Calculated properties

Q: What does r²SCAN give for strontium cerium neptunium nitride (Sr₄Ce₃NpN₈) in R3̄m?
A: The mean electron mass is 3.70 electron masses.

Q: What does HSE06+D3 give for tin selenide (SnSe) in Pnma?
A: The volume is 25 Å³ per atom.
Experiment gives SnSe (Fm-3m) a volume of 27.27 Å³/atom (diffraction).

Q: What does DD-RSH-CAM give for the point defect Ni_La in LaSeF in P6₃/mmc (remark: further charges may be stable)?
A: The transition level above valence band (+1/-1) is 0.14 eV and the transition level below conduction band (+1/-1) is 2.92 eV.

Q: What does Hartree-Fock give for ordered PdTe₀.₅Se₀.₅S in P1 (P1 site ordering, fraction of unlike pairs = 56%) (remark: doubtful: it includes the strain energy of another functional's geometry)?
A: The energy relative to the P21 order is 11.50 meV/atom.

Q: What does r2SCAN+rVV10 give for Ba₆HgTe₃I₂ in C2/m?
A: The mean Bader charge (Ba) is 1.32 e, the mean Bader charge (Hg) is -1.65 e, the mean Bader charge (Te) is -1.48 e and the mean Bader charge (I) is -0.90 e.

Task: estimate the r²SCAN result for intermetallic CoIrZnAl in F4̄3m.
Answer: mean Bader charge (Co) -0.28 e, mean Bader charge (Ir) -2.24 e, mean Bader charge (Zn) 0.43 e and mean Bader charge (Al) 2.09 e

Q: What does N12 give for MgCu2SiS4 in I-42m?
A: The hole mass (harmonic mean over directions) is 0.775 m_e, the shear modulus (Hill average) is 32.48 GPa, the Young's modulus (Hill average) is 85.94 GPa, the elastic constant C11 is 112.8 GPa and the elastic constant C12 is 71.25 GPa.

Task: estimate the r²SCAN result for intermetallic UAuGa in P6₃/mmc.
Answer: resistivity times mean free path along worst axis 49.9 ×10⁻¹⁶ Ω m²

Task: estimate the r2SCAN+rVV10 result for glassy Ge₂₇Te₃₈Se₃₅ (at.%) (remark: a learned potential made the glass; this method failed its lab check; its conductivities tend to be low).
Answer: Allen-Feldman thermal conductivity (100 K) 0.118 W/(m K), Allen-Feldman thermal conductivity (150 K) 0.123 W/(m K), Allen-Feldman thermal conductivity (200 K) 0.125 W/(m K), Allen-Feldman thermal conductivity (250 K) 0.126 W/(m K), Allen-Feldman thermal conductivity (400 K) 0.127 W/(m K) and Allen-Feldman thermal conductivity (500 K) 0.128 W/(m K)

Task: estimate the r2SCAN+rVV10 result for V3Se5 in P-1.
Answer: largest atomic moment 1.86 μB and lead of parallel spins over the best other order 17 meV per magnetic atom

Task: estimate the RS-DDH result for the neutral point defect Cuᵢ in ordered HfS₀.₂Se₁.₈ in P3m1 (60-atom host supercell).
Answer: computed widest gap near the Fermi level 0.644 eV and computed gap between filled and empty levels 0.000 eV

Task: estimate the r²SCAN result for lanthanum tin oxide (La₆Sn₃O₂) in I4/mmm.
Answer: interband ε2 (0.5 eV) 25, interband ε2 (0.75 eV) 16, interband ε2 (1 eV) 18, interband ε2 (1.25 eV) 14, interband ε2 (1.5 eV) 16 and interband ε2 (2 eV) 12